## Lu₂SnTe₄ in Pnma, orthorhombic
r2SCAN+rVV10 results
ρ: 7.20 g/cm3
energy relative to competing phases: 46 meV per atom
cohesive energy: 4.38 eV per atom

## NaAlPo₂ in I4/mcm, tetragonal
r2SCAN+rVV10 results
lowest optical phonon frequency at Γ: 49 cm^-1
highest zone-centre vibrational frequency including the LO shift: 309 cm^-1

## double perovskite Cs₂NaCeCl₆
r2SCAN+rVV10 results
ρ: 3.34 g/cm3
energy relative to competing phases: 1 meV per atom
cohesive energy: 4.00 eV per atom

## Li2BiNbO6 in Amm2, -3% uniaxial strain along [010]
DFT (PBE) results
remark: doubtful: the gap is so narrow that the bands may be inverted
hole conductivity effective mass (directional harmonic mean): 3.759 m_e

## URhPdGaGe in P4/nmm, tetragonal
DFT (r2SCAN) results
maximum on-site magnetic moment: 2.54 μ_B
magnetic polarization J: 0.00 T
abs(P(EF)): 0.0 %

## PbZnF6 in R-3
DFT (r2SCAN) results
band gap temperature coefficient near 300 K at fixed lattice (r2SCAN phonons): -1.497 meV/K

## Ga₃PTe₃ in Cm, monoclinic
HSEsol results
cell volume per atom: 27 Å^3/atom

## KEu₂InSe₄ in Cmmm, orthorhombic
r2SCAN+rVV10 results
ρ: 5.74 g/cm3
energy relative to competing phases: 64 meV per atom
cohesive energy: 4.06 eV per atom
total density of states (TDOS) at EF: 0.60 per eV per atom

## AlBN₂ in P4̄m2, tetragonal, (110) biaxial strain, ε = +1%
DFT (PBEsol) results
me*: 0.43 m_e

## TlSbTe2 in R-3m
DFT (PBEsol) results
cell volume per atom: 32 Å^3/atom
expt.: volume = 32.93 Å³/atom (diffraction)

## InAuCuSb in P3m1, trigonal
DFT (r2SCAN) results
lowest Γ-point phonon frequency excluding acoustic modes (imaginary reported as negative): 77.95 cm^-1

## rhombohedral Al4C3 in R-3m
PET-OMAD-S (machine-learned potential) results
bulk elastic modulus: 162 GPa
expt.: bulk modulus = 233 GPa